First-principles data

Compound, Space group, System, expt., Functional, Remark, Result
stannite Cu2ZnSiS4, I-42m, -, -, r2SCAN with spin–orbit coupling, -, intrinsic Seebeck coefficient at 900 K with DOS scattering -898 μV K⁻¹
Ba8IrPdPt2, "Cmmm, no. 65", -, -, DFT (r2SCAN), -, DOS(E_F) 0.41 per eV per atom
Pnma NiGe(101)/Pnma BaSi2O5(100), -, -, -, r2SCAN+rVV10, this method failed a lab check: work of separation, separation work 0.488 J m-2
Pm-3n Mo3Si(111)/P-6m2 InSe(0001), -, -, -, r2SCAN+rVV10, this method failed a lab check: work of separation, separation work 1.35 J m-2
Cl4Ta, "C2/m, no. 12", -, -, r2SCAN+rVV10, -, electric field gradient (EFG) V_zz at tantalum nuclei -13.0 ×10²¹ V/m²; tantalum electric field gradient (EFG) asymmetry parameter 0.70; magnitude of e²qQ/h at the Ta site 993 MHz; position of the highest-frequency peak in the tantalum NQR spectrum 202 MHz
Mg3La3PdAu2, P-62m, "(10-10) surface, 13.4 Å film", -, r2SCAN+SOC, -, electron work function 2.85 eV
triclinic NiO6V2, -, -, -, r2SCAN+U, -, fully spin-polarised energy range at the top of the valence band 0.13 eV; width of the fully spin-polarized energy window above the CBM 0.03 eV
Ca8SnN2, Immm, -, -, r2SCAN+rVV10, "metallic, and in good metals electrons carry most of the heat", Pugh's ratio B/G 1.41; compressional wave velocity 5.10 km s⁻¹; shear wave velocity 3.08 km s⁻¹; average sound velocity 3.40 km s⁻¹; T_D 334 K; κ_min 0.68 W/m·K
Ti2TlC, P63/mmc, holes, -, r2SCAN with spin–orbit coupling, "The undoped crystal's own electrons and holes change the coefficient by 10 μV/K or more up to 10²¹ per cm³ at 300 K, up to 10²¹ at 600 K and up to 10²¹ at 900 K, and the second set's often at heavier doping and lower temperature too. Those values hang on the overlap, and on giving electrons and holes the same relaxation time. r2SCAN can close a real gap. HSE06 gives these bands no gap", (PF/τ)_max (300 K) 3.9 ×10¹⁰ W/(m K² s); (PF/τ)_max (600 K) 12 ×10¹⁰ W/(m K² s); (PF/τ)_max (900 K) 22 ×10¹⁰ W/(m K² s)
Li8Pb3, "R-3m, no. 166", -, -, DFT (r2SCAN), -, bulk modulus B_0 27 GPa
Nb2Zr4B3C, C2, -, -, PET-OMAD-S (machine-learned potential), -, lowest Γ-point phonon frequency excluding acoustic modes (imaginary reported as negative) 144.6 cm⁻¹
La4MgZn3, "Pmmm, no. 47", -, -, DFT (r2SCAN), -, dip position in the reflection spectrum 650 nm; reflectance R(λ_dip) 58 %
Y6NiI10, P-1, -, -, DFT (r2SCAN), -, theoretical widest band gap in the vicinity of the Fermi level 1.709 eV; theoretical HOMO-LUMO energy gap ΔE_HL 0.689 eV
BaPRu2Sb, "I4mm, no. 107", -, -, PET-OMAD-S (machine-learned potential), without LO-TO splitting, ω_max(Γ) 361 cm⁻¹
keatite (SiO2), P43212, -, "SiO2 (P42/mnm): optical gap = 8.75 eV (single crystal, 290 K, optical absorption threshold)", hybrid DFT (HSE06), -, "theoretical smallest direct band-gap energy E_g,dir 7.66 eV"
C26H18Br2Cl2CuN4O6S2, P-1, -, -, r2SCAN+rVV10, -, local magnetic moment on Cu 0.62 μB
FrAuS, Cmcm, -, -, r2SCAN+rVV10, -, enthalpy of formation -0.84 eV per atom
GeMgS3, "C2/m, no. 12", -, -, r2SCAN+rVV10, -, hole density-of-states effective mass 2.5 m_0; effective valence band density of states (300 K) 1e+20 per cm³; VB1–VB2 splitting 0.02 eV
"P-4m2 InGaAs2(112) [zincblende (110)]/I-42d ZnGeAs2(110) interface, coincidence cell 2", -, -, -, r2SCAN+rVV10 with HSE06 band edges, not checked against measurements, ΔE_v (InGaAs2 relative to ZnGeAs2) 0.02 eV; ΔE_c (InGaAs2 relative to ZnGeAs2) -0.44 eV
"C49-TiSi2(010)//Si0.5Ge0.5(001) interface, Sn on Ge/Si site", -, sheet concentration of 1.62×10¹⁴ atoms/cm², -, DFT (r2SCAN), an idealized interface; this method failed its lab check, "E(Si site, bulk Si0.5Ge0.5) − E(main interface site) 0.34 eV; E(Ge site, bulk Si0.5Ge0.5) − E(main interface site) 0.35 eV; substitutional impurity energy on the silicon site in the sixth atomic plane of Si0.5Ge0.5, referenced to the principal interface site 0.34 eV; energy on the Si site in the third Si0.5Ge0.5 atomic layer relative to the main interface site 0.15 eV; relative energy E_rel at the silicon site in the 1st atomic plane of Si0.5Ge0.5 (main interface site taken as zero) 0.00 eV; relative energy E_rel at the germanium site in the 1st atomic plane of Si0.5Ge0.5 (main interface site taken as zero) 0.02 eV"
AlBaGeIn2, "Imm2, no. 44", -, -, PET-OMat-S (machine-learned potential), -, lowest Γ-point phonon frequency excluding acoustic modes (imaginary reported as negative) 36.84 cm⁻¹
BC2Sc2, "I4/mmm, no. 139", -, -, r2SCAN+rVV10, -, shear modulus 79 GPa; Young's modulus of elasticity 202 GPa
LiCuO, I4/mmm, Mg on Cu's site, -, r2SCAN with HSE06 band edges, -, E(1+/0) - E_VBM 1.83 eV; E_CBM - E(1+/0) 0.46 eV
AgAs4Ca2Cu3, "P-4m2, no. 115", -, -, DFT (r2SCAN), -, real part of the dielectric function at 633 nm 7.7; imaginary permittivity ε″ at 633 nm 5.3
Am3Cr4LaO12, "Pm, no. 6", -, -, r2SCAN+U, -, magnitude of m_s(Cr) with SOC 2.36 μB; magnitude of m_s(Am) with SOC 5.27 μB; total spin magnetization with SOC 17.49 μB per formula unit
Ag3Al4Sr2Zn, "P-4m2, no. 115", -, -, DFT (r2SCAN), -, reflectivity for light of wavelength 450 nm 58 %; reflectivity for light of wavelength 550 nm 71 %; reflectivity for light of wavelength 633 nm 67 %; reflectivity for light of wavelength 650 nm 67 %
NaPuSiS4, P-1, -, -, DFT (r2SCAN), "One compound that might be among its lowest competing phases, Pu4Si3S12 (structure by analogy, space group R3c, with 38 atoms in its primitive cell), went uncalculated, so the energy above the hull may be too low", energy above the convex hull 0.0 meV per atom
Cu4La, "I4/mmm, no. 139", -, -, PET-OMat-S (machine-learned potential), -, enthalpy of formation -0.08 eV per atom
Cu3Ge4La2Mn, "P-4m2, no. 115", -, -, DFT (r2SCAN), -, ρλ product along the least favorable axis 47.2 ×10⁻¹⁶ Ω m²; transport spin polarization P_t 43 %
BeCd3Se4, "P-43m, no. 215", "vanadium on the cadmium site, optimal growth conditions for forming the defect", -, r2SCAN+rVV10 with HSE06 band edges, -, charge-state +3 formation energy (E_F at the VB maximum) 0.12 eV; charge-state +2 formation energy (E_F at the VB maximum) -0.35 eV; charge-state +1 formation energy (E_F at the VB maximum) -0.27 eV; charge-state 0 formation energy (E_F at the VB maximum) 1.11 eV; charge-state -1 formation energy (E_F at the VB maximum) 4.02 eV
Ti3W5, C2/m, "neutral Ti-on-W antisite (next to 2 Ti and 6 W), 24-atom cell, Ti-rich", -, PET-OMat-S (machine-learned potential), -, formation energy 0.08 eV
CsK2Yb(PO4)2, P-3m1, -, -, DFT (r2SCAN), -, linear pressure coefficient of E_g 17.3 meV/GPa; theoretical band gap volume deformation potential -0.99 eV; theoretical rate of change of the minimum vertical gap with the natural logarithm of volume -1.02 eV; logarithmic derivative of the magnetic moment with respect to volume 0.02; bulk modulus of elasticity 57.0 GPa